DFT results

formula, symmetry, case, method, remark, result
Hg₇Se₆Te, R3m, under 2 GPa pressure, r2SCAN, -, lowest optical-branch frequency at the BZ center (negative for an imaginary mode) 10.64 cm⁻¹
Nb3Br7Cl, P3m1, -, r²SCAN+rVV10, -, DOS effective mass m_d* of the conduction band 8.2 m_0; 300 K effective density of conduction-band states N_C 5.9e+20 cm⁻³; ΔE to next CB (same spin) 0.21 eV; hole eff. mass 9.1 m_0; m_dh* 10 m_0; effective density of states for holes at room temperature 8.2e+20 cm⁻³
PbMg₂O₄, Pbam, -, r2SCAN, -, net magnetization 0.0 μB per atom
Rb₂MnSe₂, Ibam, -, r²SCAN+rVV10, -, separation of the two highest valence bands in the VBM spin channel 0.02 eV
CdInBr₃, Pnma, -, "a hybrid's calculation of manganese's light (HSE06 ΔSCF on r²SCAN+U's structure, scaled to measurement)", -, Mn²⁺ photoluminescence (PL) energy 1.966 eV
NaCu₂₃Ta₈Se₃₂, P4̄2m, -, r²SCANh, -, calculated band gap including spin-orbit coupling 2.38 eV; ρ_calc 6.02 g/cc; energy relative to competing phases 12 meV atom⁻¹
La₂CuSb₄, P4̄m2, -, r²SCAN+rVV10, -, CIELAB lightness 69; CIE a* 1; b* (CIELAB color) 1; CIELAB chroma 1
Y3SbS, Cmcm, -, r²SCAN+rVV10, -, elastic constant C11 137 GPa; elastic constant C12 55.7 GPa; elastic constant C13 51.4 GPa; elastic constant C22 94.2 GPa; elastic constant C23 56.5 GPa; elastic constant C33 147 GPa
monoclinic ZrO₂, -, C–Mg complex (C_O–Mg_Zr), HSE06, -, ε(4+/2+) − E_v 2.59 eV; E_c − ε(4+/2+) 2.62 eV; ε(2+/0) − E_v 3.57 eV; E_c − ε(2+/0) 1.64 eV; ε(0/2−) − E_v 3.63 eV; E_c − ε(0/2−) 1.57 eV
CrNiRh₆, P4/mmm, -, r2SCAN, -, magnetic Curie temperature 696 K; molecular-field ordering temperature 851 K; Θ_CW 851 K; energy width of the spin-wave spectrum 272 meV
αII-VO(PO₄), -, "C incorporated on the O sublattice (C_O), 2c position, (x, y, z) = (0.25, 0.25, 0.75), growth chemical potentials minimizing the defect's E_form", r²SCAN+rVV10 with HSE06 band edges, -, defect formation energy at the valence band maximum (q = 0) 7.08 eV; defect formation energy at the valence band maximum (q = -1) 9.52 eV
Ba₂Ir₃InSn₄, P4̄m2, -, r2SCAN, -, reflectivity for light of wavelength 450 nm 36 %; reflectivity for light of wavelength 550 nm 54 %; reflectivity for light of wavelength 633 nm 60 %; reflectivity for light of wavelength 650 nm 59 %
Ca₃IrSn₃, C2/m, -, HSE06, doubtful: it includes the strain energy of another functional's geometry, heat of formation -0.7 eV per atom
SrIrAl₅, P4/mmm, -, r2SCAN, -, zz component of the Sr electric-field-gradient tensor in its principal axis system 0.90 ×10²¹ V/m²; electric field gradient asymmetry η at the strontium nucleus 0.00; magnitude of C_Q(Sr) 6.62 MHz; highest ν_NQR(Sr) 1.10 MHz
Ra₂HoCu₂CoO₇, Pmmm, -, HSE06, 4f levels left out, calculated E_g^dir 1.70 eV
EuAt₂·2H₂O, C2/c, -, r2SCAN, -, zz component of the Eu electric-field-gradient tensor in its principal axis system 12.9 ×10²¹ V/m²; electric field gradient asymmetry η at the europium nucleus 0.62; magnitude of C_Q(Eu) 283 MHz; highest ν_NQR(Eu) 79.7 MHz; zz component of the O electric-field-gradient tensor in its principal axis system -13.2 ×10²¹ V/m²; electric field gradient asymmetry η at the oxygen nucleus 0.81
Mn₂Fe₃Pt₂Ni₃, P4mm, "(110)-oriented surface, 3.7 Å thick", r2SCAN, not the ground state, avg. NN distance r_NN 2.468 Å; film thickness (nucleus to nucleus) 2.239 Å; minimum nearest-neighbour distance 2.333 Å
ordered Ba₀.₅Sr₀.₅Te, P4/mmm, -, r²SCAN+rVV10, -, energy offset between the first and second valence bands 0.00 eV
HfZr₃Ti₂N₆, P3̄m1, -, HSE06, -, N(E) within ~0.4 eV of E_F 0.296 states/eV per atom
La8Mg2Zn, C2/m, -, r2SCAN, -, compression modulus 32 GPa
Ba₆Bi₂Te₃O₁₈, Immm, -, r²SCAN shifted to the HSE06 gap, -, n_∞ 2.07; ε_inf 4.27; n at 589 nm 2.13; optical anisotropy Δn in the long-wavelength limit 0.007; birefringence value (Δn) at λ = 589 nm 0.011; constringence 21
PaCoP, P-3m1, -, r2SCAN, -, Fermi-level density of states 0.69 per eV per atom
WGa3, Pmm2, -, PBEsol, -, lowest optical-branch frequency at the BZ center (negative for an imaginary mode) 69.78 cm⁻¹
ZnSe (110) on orthorhombic SrZrO₃ (001), -, -, r²SCAN+rVV10 with HSE06 band edges, -, valence band lineup (ZnSe measured from SrZrO₃) 2.64 eV; conduction band lineup (ZnSe measured from SrZrO₃) -0.326 eV